Calculated properties

PET-OMat-S (machine-learned potential) predicts that Ni5Ag3 (Cmmm, no. 65) has an incompressibility of 147 GPa. MACE-MPA-0 (machine-learned potential) gives YZrIn (I4mm, no. 107) an incompressibility of 68 GPa. r²SCAN+U+rVV10 gives α-VO(SO4) (P4/n) an incompressibility of 62 GPa. r²SCAN+rVV10 predicts that La2IrS (R-3m, no. 166) has an incompressibility of 82 GPa. r²SCAN+U gives calcite-type ScBO3 (R-3c) an incompressibility of 176 GPa. As measured, it has a bulk modulus of 166 GPa (synchrotron powder XRD in a diamond anvil cell at room temperature). r2SCAN meta-GGA gives Y3Pt2Ga9 (Immm) an incompressibility of 99 GPa. PET-OMat-S (machine-learned potential) gives RbMoF6 (R-3) an incompressibility of 14 GPa. r2SCAN meta-GGA predicts that LaMg5Sb9Se9S11 (Cm, no. 8) has an incompressibility of 23 GPa. r2SCAN meta-GGA predicts that PrCo2B2 (I4/mmm, no. 139) has an incompressibility of 149 GPa. r²SCAN+rVV10 predicts that CsBiTe2 (P-3m1, no. 164) has an incompressibility of 29 GPa. r²SCAN+rVV10 gives Li2TeO4 (P21/c, no. 14) an incompressibility of 102 GPa. DFT (PBEsol) gives NbVN2 (Imm2, no. 44) an incompressibility of 342 GPa.